Simulation summary

compound & symmetry & system & theory & result & measured \\
\hline
Ba3WO6 & Fm-3m & - & HSE & calculated least direct gap 4.13 eV; calculated band gap with spin-orbit coupling 4.08 eV; calculated least direct gap with spin-orbit coupling 4.12 eV & - \\
monoclinic K$_2$Ce$_2$HfS$_6$ & C2/m, No. 12 & - & r2SCAN+rVV10 & calculated least direct gap 0.61 eV & - \\
trigonal Mg$_2$Ni$_2$Ta$_2$O$_9$ & P-3c1, No. 165 & - & HSE & calculated least direct gap 5.09 eV; calculated band gap with spin-orbit coupling 5.03 eV & - \\
rhombohedral BaRu(BO$_3$)$_2$ & R-3, No. 148 & - & HSE & calculated least direct gap 2.10 eV & - \\
Sr2TiVO6 & C2/m & - & HSE & calculated least direct gap 1.90 eV & - \\
La2Be2O5 & C2/c & - & r²SCAN & calculated least direct gap 4.58 eV & - \\
triclinic C$_{24}$H$_{30}$N$_6$O$_6$S$_4$ & P-1, No. 2 & - & HSE & calculated least direct gap 3.59 eV; calculated band gap with spin-orbit coupling 3.56 eV & - \\
Ti2GeWN6 & Cc & - & r²SCAN & calculated least direct gap 1.34 eV & - \\
I3Ir & R-3, #148 & - & HSE & calculated least direct gap 2.44 eV; calculated band gap with spin-orbit coupling 2.19 eV; calculated least direct gap with spin-orbit coupling 2.26 eV & I3Ir (C2/m): band gap = 1.49 eV (powder, 295 K, diffuse reflectance) \\
orthorhombic K$_2$AgVS$_4$ & Fddd, No. 70 & cell and ions relaxed in r2SCAN+rVV10 & PBE0 & calculated least direct gap 3.13 eV & - \\
HgC12N6H8Br2 & P-1 & - & HSE & calculated least direct gap 2.55 eV; calculated band gap with spin-orbit coupling 2.51 eV; calculated least direct gap with spin-orbit coupling 2.53 eV & - \\
triclinic Na$_2$Co(SeO$_4$)$_2$·2H$_2$O & P-1, No. 2 & - & HSE & calculated least direct gap 4.53 eV & - \\
trigonal ordered MnI$_{1.5}$Br$_{0.5}$ & P3m1, No. 156 & - & HSE & calculated least direct gap 3.51 eV; calculated band gap with spin-orbit coupling 2.80 eV & - \\
ruarsite (RuAsS) & P21/c & - & HSE & calculated least direct gap 1.96 eV & - \\
monoclinic K$_4$Ba$_2$GeP$_4$ & Cc, No. 9 & - & r2SCAN+rVV10 & calculated least direct gap 0.74 eV & - \\
hexagonal Sr$_3$Co(CN)$_3$ & P6$_3$/m, No. 176 & - & GW (G0W0@r2SCAN) & calculated least direct gap 2.42 eV; quasiparticle weight at valence top 0.76; quasiparticle weight at conduction bottom 0.78; calculated band gap with spin-orbit coupling 2.08 eV; calculated least direct gap with spin-orbit coupling 2.42 eV & - \\